Table 6. First ionization potential of some elements
Element	IE (eV)
Es	6.37
Zr	6.63